DFT results

When InBN$_{2}$ (P-4m2, tetragonal) is calculated with PBE0, the computed E$_{g}$^dir is 2.755 eV.

When NaTl$_{2}$LuF$_{6}$ (I4/m, tetragonal) is calculated with r2SCAN, the ε$_{∞}$ (r2SCAN) is 2.73.

When RbMoReAs$_{2}$ (P-6m2, hexagonal) is calculated with HSE06, the computed electronic band gap is 0.47 eV.

When Cr (Im-3m) at ambient pressure is measured, the volume is 11.99 Å³/atom (diffraction). We ran PBEsol on chromium metal (Cr) (Im-3m, cubic) (at 6 GPa) and found that its atomic volume is 10.9 Å3/atom.

When BaAu$_{4}$Ga$_{4}$ (I422, tetragonal) is calculated with r2SCAN, the density is 9.79 g cm⁻³, the E$_{hull}$ (compound itself excluded from the hull) is 97 meV atom⁻¹, the atomization energy per atom is 3.37 eV/atom and the N(E$_{F}$) is 0.26 per eV per atom.

When Ti$_{2}$Al (P6$_{3}$/mmc, hexagonal) is calculated with r2SCAN, the atomic volume is 16.4 Å3/atom.

We ran r2SCAN with spin-orbit coupling, self-consistent on NbCoP (Pnma, orthorhombic) and found that its magnetic anisotropy constant K (r²SCAN, self-consistent) is 0.50 MJ/m³ and its MAE per magnetic atom (r2SCAN, self-consistent) is 0.118 meV.

We ran PBE on La$_{3}$Ag$_{3}$Bi$_{4}$ (I-43d, cubic) and found that its computed minimum vertical gap between the valence and conduction bands is 0.63 eV.

We ran PBE on KCuHfS$_{3}$ (Cmcm, orthorhombic) and found that its total magnetic moment per atom is 0.00 Bohr magnetons per atom.

We ran r2SCAN on Pr4Sc3Rh5O18 (P21) (remark: without LO-TO splitting) and found that its highest optical phonon frequency at Γ is 722 cm⁻¹.

We ran r2SCAN on LiOsWO$_{6}$ (P-42$_{1}$m, tetragonal) and found that its density is 8.13 g cm⁻³, its E$_{hull}$ (compound itself excluded from the hull) is 32 meV atom⁻¹ and its atomization energy per atom is 5.71 eV/atom.

We ran LDA on PdPtGe$_{2}$ (Pmc2$_{1}$, orthorhombic) (1 + 1 superlattice) and found that its computed electronic band gap is 0.00 eV.

When Na$_{2}$PtH$_{3}$ (P4$_{2}$/mmc, tetragonal) is calculated with PBEsol with the coupling to phonons, the linear specific heat coefficient is 1.69 mJ/(mol K²).

When Ba$_{2}$SbI (R-3m, rhombohedral) is calculated with HSE06, the computed minimum vertical gap between the valence and conduction bands is 1.57 eV.

When double perovskite barium indium niobate is calculated with HSE06, the atomic volume is 14.2 Å3/atom.

When Ca$_{2}$Pt (Pa-3, cubic) is calculated with PBE, the density is 5.15 g cm⁻³, the E$_{hull}$ (compound itself excluded from the hull) is 56 meV atom⁻¹, the atomization energy per atom is 3.83 eV/atom and the N(E$_{F}$) is 0.41 per eV per atom.

We ran PBEsol on KSnP (P6$_{3}$mc, hexagonal) (remark: without LO-TO splitting) and found that its highest optical phonon frequency at Γ is 311 cm⁻¹.

We ran PET-OMAD-S (machine-learned potential) on Cu3Au-type LiAu$_{3}$ and found that its bulk modulus B is 120 GPa.

We ran PBE on a (110)-oriented ThGa surface (Pnma, orthorhombic) and found that its work function is 3.52 eV.

We ran r2SCAN, with polar phonons by Feynman's polaron on Na$_{2}$CdSnO$_{4}$ (P2/m, monoclinic) and found that its m$_{p}$* (large electron polaron) is 0.434 m_0.

We ran r2SCAN on LaRhGe$_{3}$ (I4mm, tetragonal) and found that its density is 7.69 g cm⁻³, its E$_{hull}$ (compound itself excluded from the hull) is -55 meV atom⁻¹, its atomization energy per atom is 5.00 eV/atom and its N(E$_{F}$) is 0.31 per eV per atom.

When Re$_{2}$BeSi$_{3}$ (I4/mmm, tetragonal) is calculated with r2SCAN, the density is 10.49 g cm⁻³, the atomization energy per atom is 5.88 eV/atom and the N(E$_{F}$) is 0.067 per eV per atom.

We ran r2SCAN on SrCoRhSi$_{2}$ (P4/nmm, tetragonal) and found that its density is 5.82 g cm⁻³, its E$_{hull}$ (compound itself excluded from the hull) is 10 meV atom⁻¹, its atomization energy per atom is 4.97 eV/atom and its N(E$_{F}$) is 0.34 per eV per atom.

Experiment gives SiC (alpha, wurtzite, P63mc) an electron mass of 0.6 m_e (300 K). We ran RPBE on 2H-carborundum (P6$_{3}$mc, hexagonal) and found that its effective mass of electrons is 0.37 m_0.

We ran PBEsol on MgZn3Se4 (I-42m) and found that its atomic volume is 23.3 Å3/atom.

When tantalum oxide phosphate (TaO(PO$_{4}$)) (Pna2$_{1}$, orthorhombic) is calculated with r2SCAN, the ε$_{∞}$ (r2SCAN) is 3.42.

When Ti$_{6}$O$_{11}$ (Amm2, orthorhombic) is calculated with r2SCAN+U, the density is 3.76 g cm⁻³, the E$_{hull}$ (compound itself excluded from the hull) is 55 meV atom⁻¹ and the N(E$_{F}$) is 0.15 per eV per atom.

When Li$_{2}$CdBr$_{4}$ (I-42m, tetragonal) is calculated with evGW0, the computed electronic band gap is 6.28 eV.

When GaP:Be (N_Be = 10^19.3 cm⁻³, T$_{growth}$ = 900 °C, anion share = 0.5) is calculated with VASP (PBEsol with hybrid band edges), the log₁₀ of the valence-band hole concentration in cm⁻³ is 19.13, the acceptor level E$_{A}$ is 0.0392 eV, the log10 of the solubility limit in cm⁻³ is 19.65 and the supersaturation of the dopant is -0.0691 eV.

Experiment gives SiS2 (Ibam) a formation enthalpy of -250.6 kJ/mol (298 K). We ran r2SCAN on silicon(IV) sulfide (SiS$_{2}$) (P-4m2, tetragonal) and found that its enthalpy of formation is -0.68 eV/atom.

When antifluorite disodium selenide (Fm-3m, cubic) is calculated with r2SCAN, the computed electronic band gap is 2.68 eV.

When RbLuS$_{2}$ (R-3m, rhombohedral) is calculated with r2SCAN+rVV10, the density is 5.24 g cm⁻³, the E$_{hull}$ (compound itself excluded from the hull) is -209 meV atom⁻¹ and the atomization energy per atom is 5.02 eV/atom.